r²SCAN run on Na3Th(PO4)(P2O7) (P-1, #2) finished: high-frequency dielectric constant = 2.73, ε_ion = 8.44, optical index n = 1.65, birefringence Δn = 0.026, sub-gap reflectivity R = 0.061, electronic polarisability = 19.8 Å³ per formula unit
r²SCAN+U+rVV10 and HSE06 run on CH2CoO3 (R-3, #148) finished: high-frequency dielectric constant = 2.53, ε_ion = 1.73, optical index n = 1.59, birefringence Δn = 0.037, sub-gap reflectivity R = 0.052, electronic polarisability = 5.99 Å³ per formula unit
r²SCANh run on monoclinic magnesium tungstate finished: high-frequency dielectric constant = 3.95, lowest optical phonon frequency at Γ = 99 1/cm, maximum zone-center phonon frequency with LO-TO splitting = 942 1/cm
r²SCAN run on double perovskite La2MgZrO6 finished: high-frequency dielectric constant = 4.39, ε_ion = 23.3, optical index n = 2.09, birefringence Δn = 0.045, sub-gap reflectivity R = 0.125, electronic polarisability = 16.8 Å³ per formula unit
HSE run on MgAs2 (I4_122, #98) finished: high-frequency dielectric constant = 9.17, optical index n = 3.03, birefringence Δn = 0.137, sub-gap reflectivity R = 0.254, electronic polarisability = 12.7 Å³ per formula unit
HSE run on olivine-type Ca2GeS4 finished: high-frequency dielectric constant = 4.17, optical index n = 2.04, birefringence Δn = 0.095, sub-gap reflectivity R = 0.117, electronic polarisability = 21.5 Å³ per formula unit
r²SCAN and r²SCAN+rVV10 run on 4H-SnSe2 (P63mc) finished: high-frequency dielectric constant = 9.15, ε_ion = 7.17, optical index n = 3.03, birefringence Δn = 0.395, sub-gap reflectivity R = 0.253, electronic polarisability = 13.8 Å³ per formula unit; vs experiment: SnSe2 (CdI2 type, P-3m1): size of the birefringence = 0.38 (single crystal, at 1000 nm); SnSe2 (P-3m1): electronic permittivity = 9.4 (along c), refractive index = 3.26 (at 589 nm, middle principal value)
r²SCAN+U and PBEsol+U run on La3MoO7 (Pmn21) (remark: has imaginary modes) finished: high-frequency dielectric constant = 5.54, optical index n = 2.35, birefringence Δn = 0.183, sub-gap reflectivity R = 0.163, electronic polarisability = 23.6 Å³ per formula unit, highest polar longitudinal optical phonon frequency = 732 1/cm
r²SCAN run on Zn5TeSe4 (R3m, #160) finished: high-frequency dielectric constant = 6.77, ε_ion = 3.09, optical index n = 2.60, birefringence Δn = 0.008, sub-gap reflectivity R = 0.198, electronic polarisability = 37.5 Å³ per formula unit
r²SCAN run on rocksalt magnesium selenide finished: high-frequency dielectric constant = 5.76, ε_ion = 11.4, optical index n = 2.40, birefringence Δn = 0.000, sub-gap reflectivity R = 0.169, electronic polarisability = 6.00 Å³ per formula unit; vs experiment: electronic permittivity = 5.9 (rock salt), refractive index = 2.44 (rock salt, at 589 nm)
r²SCAN and r²SCAN+rVV10 run on Tl6SCl4 (P4/mnc, #128) finished: high-frequency dielectric constant = 6.17, ε_ion = 17.1, optical index n = 2.48, birefringence Δn = 0.152, sub-gap reflectivity R = 0.182, electronic polarisability = 47.8 Å³ per formula unit
r²SCAN and r²SCAN+rVV10 run on BaLaAuSe3 (Cmcm) finished: high-frequency dielectric constant = 7.15, ε_ion = 9.21, optical index n = 2.67, birefringence Δn = 0.181, sub-gap reflectivity R = 0.208, electronic polarisability = 27.1 Å³ per formula unit
r²SCAN run on NaCaAsO4 (Pnma, #62) finished: high-frequency dielectric constant = 2.67, ε_ion = 3.53, optical index n = 1.63, birefringence Δn = 0.017, sub-gap reflectivity R = 0.058, electronic polarisability = 8.48 Å³ per formula unit
r²SCAN and r²SCAN+rVV10 run on Ca3LaAs3 (P2_13, #198) finished: high-frequency dielectric constant = 10.0, ε_ion = 12.9, optical index n = 3.17, birefringence Δn = 0.000, sub-gap reflectivity R = 0.271, electronic polarisability = 32.7 Å³ per formula unit
r²SCAN and HSE06 run on Cu2MnGeS4 (I-42m) finished: high-frequency dielectric constant = 6.56, ε_ion = 2.14, optical index n = 2.56, birefringence Δn = 0.072, sub-gap reflectivity R = 0.192, electronic polarisability = 23.5 Å³ per formula unit
HSE run on SrTa2N4 (P2_1, #4) finished: high-frequency dielectric constant = 5.22, lowest optical phonon frequency at Γ = 49 1/cm, maximum zone-center phonon frequency with LO-TO splitting = 1021 1/cm
r²SCAN+U+rVV10 and HSE06 run on MFM-300(V(IV)) (C16H6O10V2) (remark: has imaginary modes) finished: high-frequency dielectric constant = 2.47, optical index n = 1.57, birefringence Δn = 0.362, sub-gap reflectivity R = 0.049, electronic polarisability = 52.5 Å³ per formula unit, highest polar longitudinal optical phonon frequency = 3206 1/cm
r²SCAN run on Be4Si2O7(OH)2 (Cmc21) finished: high-frequency dielectric constant = 2.57, ε_ion = 2.64, optical index n = 1.60, birefringence Δn = 0.026, sub-gap reflectivity R = 0.054, electronic polarisability = 12.4 Å³ per formula unit; vs experiment: refractive index = 1.605 (bertrandite, at 589 nm, single tabulated index), size of the birefringence = 0.027 (bertrandite, single crystal)
r²SCAN run on Bi2NbO5F (Pca21) finished: high-frequency dielectric constant = 5.53, ε_ion = 87.2, optical index n = 2.35, birefringence Δn = 0.201, sub-gap reflectivity R = 0.163, electronic polarisability = 17.6 Å³ per formula unit
HSE run on K3VO4 (I-42m) finished: high-frequency dielectric constant = 2.41, optical index n = 1.55, birefringence Δn = 0.002, sub-gap reflectivity R = 0.047, electronic polarisability = 12.3 Å³ per formula unit
r²SCAN run on AgZn2AlSe4 (I-42m, #121) finished: high-frequency dielectric constant = 6.34, ε_ion = 2.85, optical index n = 2.52, birefringence Δn = 0.021, sub-gap reflectivity R = 0.186, electronic polarisability = 28.9 Å³ per formula unit
HSE run on Ag2GaAlSe4 (I-4, #82) finished: high-frequency dielectric constant = 6.36, optical index n = 2.52, birefringence Δn = 0.049, sub-gap reflectivity R = 0.187, electronic polarisability = 29.8 Å³ per formula unit
HSE run on LiMoO2(PO4) (P21/c) finished: high-frequency dielectric constant = 3.03, optical index n = 1.74, birefringence Δn = 0.152, sub-gap reflectivity R = 0.073, electronic polarisability = 10.8 Å³ per formula unit
HSE run on Ag2B2Se3S (C2, #5) finished: high-frequency dielectric constant = 7.34, optical index n = 2.71, birefringence Δn = 0.160, sub-gap reflectivity R = 0.212, electronic polarisability = 23.7 Å³ per formula unit